Computed values

formula & space group & system & theory & remark & result & expt. \\
\hline
Br4 Cu1 Fe1 & I-4, no. 82 & - & r2SCAN+U+rVV10 & - & effective mass of conduction electrons within the a–b plane 11 m₀ & - \\
Ge1 Pa3 & Pm-3m, no. 221 & - & DFT (PBEsol) & - & formation enthalpy -0.33 eV/atom & - \\
Mo1 Nb2 Ta1 & P4/mmm, no. 123 & - & DFT (r2SCAN) & - & principal EFG component Vzz at the Ta site 4.26 ×10²¹ V/m²; Ta-site field-gradient asymmetry parameter 0.00; Ta quadrupolar coupling constant CQ (absolute value) 327 MHz; highest Ta NQR frequency 70.0 MHz; principal EFG component Vzz at the Nb site 0.57 ×10²¹ V/m²; Nb-site field-gradient asymmetry parameter 0.00 & - \\
rock-salt CsF & Fm-3m & electrons & r2SCAN + spin-orbit coupling & - & absolute Seebeck coefficient S(T = 300 K) at doping level N = 1e+18 cm⁻³ -438 μV K⁻¹; absolute Seebeck coefficient S(T = 300 K) at doping level N = 1e+19 cm⁻³ -259 μV K⁻¹; absolute Seebeck coefficient S(T = 300 K) at doping level N = 1e+20 cm⁻³ -141 μV K⁻¹; absolute Seebeck coefficient S(T = 300 K) at doping level N = 1e+21 cm⁻³ -44 μV K⁻¹ & - \\
Al2 Mg2 Po5 & P-3m1, no. 164 & - & hybrid DFT (HSE06) & without spin-orbit coupling & calculated band gap 0.24 eV & - \\
Al2 Pd8 Sb1 & C2/m, no. 12 & - & DFT (r2SCAN) & - & imaginary part of the interband dielectric function at 3 eV 9.4; imaginary part of the interband dielectric function at 5 eV 5.9 & - \\
Am1 K4 P2 S8 & Ibam, no. 72 & - & r2SCAN+rVV10 & - & principal EFG component Vzz at the P site 1.30 ×10²¹ V/m²; P-site field-gradient asymmetry parameter 0.40 & - \\
Ir2 S6 Ta9 & P-62m, no. 189 & - & DFT (r2SCAN) & - & formation enthalpy -0.87 eV/atom & - \\
NbRu3Ga2 & P4/mmm & - & DFT (r2SCAN) & - & calculated band gap 0.00 eV & - \\
ErSi/InGaP2(001) stack & - & - & DFT (r2SCAN) & - & specific interface energy γi -1.34 J/m2 & - \\
C12H11IN2S & Cc, no. 9 & - & r2SCAN+rVV10 & - & average Bader charge of C 0.17 e; average Bader charge of H 0.09 e; average Bader charge of N -1.34 e; average Bader charge of S 0.43 e; average Bader charge of I -0.73 e & - \\
In1 La1 Zn1 & P6_3/mmc, no. 194 & - & DFT (r2SCAN) & - & modulus of rigidity 23.3 GPa; Young modulus 61.5 GPa; Poisson's ratio ν 0.32; density ρ 6.99 g/cm3; bulk modulus (K) 57.7 GPa; universal anisotropy factor AU 1.4 & - \\
Ca1 P4 Sr2 & Fdd2, no. 43 & - & r2SCAN+rVV10 shifted to the HSE06 gap & - & calculated absorption edge offset above Eg 0.28 eV; absorption threshold for vertical transitions at α = 10 μm⁻¹ 1.98 eV; direct contribution to the absorption coefficient at 589 nm 17 per μm; ideal PCE at 0.5 μm absorber thickness (direct transitions only) 23.1 % & - \\
Cu2TcCl6 & R-3 & - & r2SCAN+rVV10 & - & Cu 3d orbital occupancy per atom 9.7; copper 3d band centre (filled states only, valence band top at zero) -0.72 eV; Tc 4d orbital occupancy per atom 5.2; technetium 4d band centre (filled states only, valence band top at zero) -3.43 eV; Cl 3p orbital occupancy per atom 5.4; chlorine 3p band centre (filled states only, valence band top at zero) -3.77 eV & - \\
As4 Be1 Mg1 Si2 & I-4, no. 82 & - & DFT (r2SCAN) & signs depend on the cell's orientation & e14 coefficient 0.02 C/m²; e15 coefficient 0.05 C/m²; e31 coefficient 0.00 C/m²; e36 coefficient 0.05 C/m² & - \\
Mo1 Nb1 Ni6 & Pmm2, no. 25 & - & DFT (r2SCAN) & - & density of states at the Fermi level 0.67 per eV per atom & - \\
cubic GaSb(110)/orthorhombic GeS(100) stack & - & - & r2SCAN+rVV10 with HSE06 band edges & - & VBO (GaSb relative to GeS) 0.46 eV; CBO (GaSb relative to GeS) -0.61 eV & - \\
Er1 Mn2 & P6_3/mmc, no. 194 & - & DFT (r2SCAN) & - & modulus of rigidity 44.7 GPa; Young modulus 107 GPa; Poisson's ratio ν 0.19; density ρ 7.89 g/cm3; bulk modulus (K) 57.5 GPa; universal anisotropy factor AU 0.07 & density = 8.83 g/cm³ (MgZn2 type, X-ray density, X-ray powder diffraction) \\
Ce1 Li1 N3 Zr1 & P2_1/m, no. 11 & - & DFT (r2SCAN) & - & energy above the convex hull 68 meV atom⁻¹; cohesive energy per atom 5.75 eV/atom; density ρ 5.59 g/cm3 & - \\
Ba1 O5 Pd1 Pr2 & P4/mbm, no. 127 & - & r2SCAN shifted to the HSE06 gap & - & ordinary refractive index at 589 nm 2.19; refractive index nc at 589 nm 2.25 & - \\
Ti5C4N & R-3m & - & r2SCAN+rVV10 & - & density ρ 5.03 g/cm3; energy above the convex hull of competing phases 8 meV atom⁻¹; cohesive energy per atom 7.26 eV/atom; D(EF) 0.20 per eV per atom & - \\
alpha-quartz GeO2 & P3_121, no. 152 & Hf_Ge-Si_Ge associate & PBE0 & - & trap level Et − Ev (+1/0) 0.54 eV & - \\
Ag3 Cl8 K1 Zn2 & P-43m, no. 215 & - & DFT (r2SCAN) & - & energy above the convex hull of competing phases 34 meV atom⁻¹ & - \\
Pd1 Ru5 Sc6 & Immm, no. 71 & - & DFT (r2SCAN) & - & real part of the dielectric function at 633 nm 2.2; optical dielectric constant (imaginary part, 633 nm) 12 & - \\
Au1 Ir1 Te4 & P2/m, no. 10 & - & r2SCAN+rVV10 & - & average volume per atom 26.5 Å3/atom & - \\
In1 Sb1 & Cmcm, no. 63 & at 2 GPa & DFT (PBEsol) & - & average volume per atom 25.8 Å3/atom & In1 Sb1 (F-43m) at ambient pressure: volume = 33.85 Å³/atom (diffraction) \\
La2 Rh7 & P6_3/mmc, no. 194 & - & DFT (r2SCAN) & - & density ρ 10.3 g/cm3 & - \\
Al1 Au1 Nb1 & P6_3/mmc, no. 194 & - & DFT-LDA & - & DOS near EF (about ±0.2 eV) 0.694 states/eV per atom & - \\
La1 Ni2 Sb1 Sn1 & P4/nmm, no. 129 & - & DFT (r2SCAN) & - & principal EFG component Vzz at the Sb site -18.8 ×10²¹ V/m²; Sb-site field-gradient asymmetry parameter 0.00; Sb quadrupolar coupling constant CQ (absolute value) 247 MHz; highest Sb NQR frequency 74.2 MHz & - \\
BaSr4Te5 & I4/mmm & - & r2SCAN+rVV10 and r2SCAN & - & electron Fröhlich coupling constant 1.63; polaron binding energy for electrons 33 meV; electron-polaron mass m_pol 0.54 m₀; hole Fröhlich parameter αh 1.78; hole polaron binding energy 36 meV; h⁺ polaron eff. mass 0.81 m₀ & - \\
La1 Mg1 O6 Sr1 Ta1 & Pc, no. 7 & Al_Mg defect & r2SCAN with HSE06 band edges & further charges may be stable & unpaired-spin count for q = +1 0.00; unpaired-spin count for q = 0 1 & - \\
Ge2 O6 Pt1 & P2_1/c, no. 14 & - & DFT (r2SCAN) & - & bulk modulus 244 GPa & - \\